First-principles data

| Formula | Space group | Case | Theory | Remark | Result | lab value |
|---|---|---|---|---|---|---|
| Rh3B | Pnma | (010) surface | DFT (r2SCAN) | - | γ_surf 2.3 J/m^2 | - |
| Sr3Ga3Si2 | Cmcm, no. 63 | - | DFT (r2SCAN) | - | ρ × λ (worst axis) 95.5 ×10⁻¹⁶ Ω m² | - |
| La3RhAl3Si2 | P-62m, no. 189 | - | DFT (r2SCAN) | - | density of states at the Fermi energy 0.33 per eV per atom | - |
| Ti3Zn2N | P4132, no. 213 | (001) surface, 8.4 Å thick film | DFT (r2SCAN) | - | theoretical electronic band gap 0.0 eV | - |
| ZnGeSe2 | P3m1, no. 156 | - | r2SCAN and r2SCAN+rVV10 | signs depend on the cell's orientation | Pockels tensor component r51 11.8 pm/V; Pockels tensor component r33 7.61 pm/V; Pockels tensor component r22 -7.33 pm/V; Pockels tensor component r13 4.43 pm/V | - |
| orthorhombic SiSe2(010) with a rhombohedral Ti5Al2C3(0001) overlayer | - | - | r2SCAN+rVV10 with HSE06 band edges | this method failed a lab check: a barrier's change between two metals on one substrate | Schottky barrier to the conduction band 1.57 eV; Schottky barrier to the valence band 1.08 eV | - |
| AuGeSb | P213, no. 198 | - | PET-OMat-S (machine-learned potential) | - | Voigt–Reuss–Hill shear modulus 17.98 GPa; Hill Young's modulus E_H 49.75 GPa; C11 102.4 GPa; C12 55.60 GPa; C44 15.07 GPa; Poisson's ratio (Voigt–Reuss–Hill average) 0.384 | - |
| GaAl3O6 | R-3 | Al 2p core level, reference: aluminium, in space group 225 | DFT (r2SCAN) | - | binding energy below the valence band edge 71.91 eV; core-level binding energy shift -0.79 eV; core-level binding energy shift due to initial-state effects -3.20 eV; final-state part of the XPS binding energy shift 2.41 eV | - |
| Cu2HgGeTe2Se2 | C2, no. 5 | p-type transport | r2SCAN with spin–orbit coupling | The undoped crystal's own electrons and holes change the coefficient by 10 μV/K or more up to 10¹⁹ per cm³ at 300 K, up to 10²⁰ at 600 K and up to 10²⁰ at 900 K, and the second set's often at heavier doping and lower temperature too. Those values, of which some even have their sign reversed, hang on the overlap, and on giving electrons and holes the same relaxation time. r2SCAN can close a real gap. HSE06 gives these bands a gap of 0.34 eV | max. power factor/τ (Seebeck magnitude ≥ 100 μV/K, T = 300 K) 4.1 ×10¹⁰ W/(m K² s); max. power factor/τ (Seebeck magnitude ≥ 100 μV/K, T = 600 K) 25 ×10¹⁰ W/(m K² s) | - |
| FeCo4 | I4/mmm, no. 139 | - | DFT (r2SCAN) | - | bulk modulus 201 GPa | - |
| Y2Zn3Al | Imm2 | - | DFT (r2SCAN) | - | ΔH_f -0.4 eV atom⁻¹ | - |
| SrPb3V2O8 | Amm2, no. 38 | in the Ba3SrV2O8 lattice | PBEsol+DMFT | - | highest long-lived on-site d-electron moment in the paramagnetic (PM) phase 0.999 Bohr magnetons; largest instantaneous d-shell magnetic moment 1.603 Bohr magnetons | - |
| Ti3TaMn4 | Pmmm, no. 47 | - | DFT (r2SCAN) | metallic, and in good metals electrons carry most of the heat | B/G ratio 1.85; compressional wave velocity 5.36 km s⁻¹; shear wave velocity 3.00 km s⁻¹; mean acoustic wave velocity 3.34 km s⁻¹; Θ_D 415 K; κ_L,min 1.1 W/(m K) | - |
| SrHfTeO6 | P-31c, no. 163 | - | DFT (r2SCAN) | - | dω_max/dP 4.8 cm-1/GPa; Grueneisen coefficient of the highest-lying vibrational mode 0.58; min. Grüneisen γ (modes ≥ 50 cm-1) -1.5; K_0 84 GPa | - |
| Re2GaGe2Si | P4mm, no. 99 | - | DFT (r2SCAN) | - | bulk modulus 206 GPa | - |
| Mg3Pd4Ga | I4/mmm, no. 139 | - | DFT (r2SCAN) | - | ρ × λ (worst axis) 9.99 ×10⁻¹⁶ Ω m² | - |
| YZnSi | P63/mmc, no. 194 | - | DFT (r2SCAN) | - | bare Drude plasma energy 4.36 eV; minimum unscreened ħω_p over polarizations 3.87 eV; lowest bulk plasmon energy 14.90 eV; opaque-surface solar absorptance α_sol 53 %; visible transmittance T_vis at a film thickness of 10 nm 25 %; spectral width of the indefinite-permittivity range 0.00 eV | - |
| TaPtS5 | Cmcm, no. 63 | p-type transport | HSE06 with spin–orbit coupling | - | Seebeck coefficient S at T = 300 K and doping concentration 1e+18 cm⁻³ 1 μV/K; Seebeck coefficient S at T = 300 K and doping concentration 1e+19 cm⁻³ 1 μV/K; Seebeck coefficient S at T = 300 K and doping concentration 1e+20 cm⁻³ 3 μV/K | - |
| LaCoNi2Ga4 | R-3m, no. 166 | - | DFT (r2SCAN) | - | shear modulus 53.9 GPa; elastic modulus (E) 139 GPa; Poisson's ratio σ 0.29; mass density 7.69 g/cm³; K 107 GPa; A_U 1.7 | - |
| orthorhombic ZnCl2(010) with a NiAs-type RhTe(10-11) overlayer | - | - | r2SCAN+rVV10 with HSE06 band edges | this method failed a lab check: a barrier's change between two metals on one substrate | Schottky barrier to the conduction band 2.19 eV; Schottky barrier to the valence band 3.38 eV | - |
| LaPd2Ga3 | P6/mmm, no. 191 | in the LaCu2Ga3 lattice | DFT-PBEsol | - | electrical resistivity at 300 K 19 μΩ cm | - |
| Ta3WMn2 | P4/mmm | - | DFT (r2SCAN) | - | V_zz(W) 11.4 ×10²¹ V/m²; η_Q(W) 0.00; V_zz(Mn) -1.58 ×10²¹ V/m²; η_Q(Mn) 0.00; magnitude of C_Q(Mn) 12.6 MHz; highest NQR transition frequency for Mn 3.78 MHz | - |
| Ga5As4Sb | I-4m2, no. 119 | - | r2SCAN0 | - | theoretical minimum vertical band gap 1.910 eV | - |
| Hf2NbIn | P4/mmm, no. 123 | (100) surface, top layer half a plane of Hf, then NbIn | DFT (r2SCAN) | - | direction-averaged surface stress (tensile positive) 1.1 N/m | - |
| V3Mo2Ru | Cmmm | - | DFT (r2SCAN) | - | ΔH_f -0.3 eV atom⁻¹ | - |
| TlGeAsO4 | P21/m, no. 11 | - | r2SCAN+rVV10 | - | energy offset between the first and second valence bands 0.00 eV | - |
| MgRhCuGa | F-43m, no. 216 | - | DFT (LDA) | - | ΔH_f -0.4 eV atom⁻¹ | - |
| Ba2GaTe | Cmcm, no. 63 | - | r2SCAN+rVV10 | - | first-neighbor distance r(Ga–Ga) 2.89 Å; minimum Ba–Te interatomic distance 3.43 Å | - |
| InP/In0.375Al0.3125Ga0.3125As on InP(001) | - | - | HSE06 with spin–orbit coupling | - | conduction band offset (In0.375Al0.3125Ga0.3125As relative to InP) 0.050 eV; valence band offset (InP relative to In0.375Al0.3125Ga0.3125As) -0.307 eV; theoretical band gap of InP 1.384 eV; theoretical band gap of In0.375Al0.3125Ga0.3125As 1.127 eV | - |
| pyrite-type SnO2 | Pa-3, no. 205 | - | hybrid DFT (HSE06) | - | theoretical lowest direct bandgap 2.79 eV; theoretical band gap with SOC 2.68 eV; mass density 7.61 g/cm³; energy above the convex hull of competing phases 115 meV/atom | SnO2 (P42/mnm): band gap 3.59 eV, density 7 g/cm³ (288 to 298 K); SnO2 (tetragonal): band gap 3.6 eV (bulk value) |
| Mg(BF4)2 | C2/m | - | r2SCAN and r2SCAN+rVV10 | - | maximum polar LO phonon wavenumber 1320 cm-1 | - |
| Cs2LiAlCl6 | Fm-3m, no. 225 | - | DFT (r2SCAN) | - | average volume per atom 26 A^3/atom | - |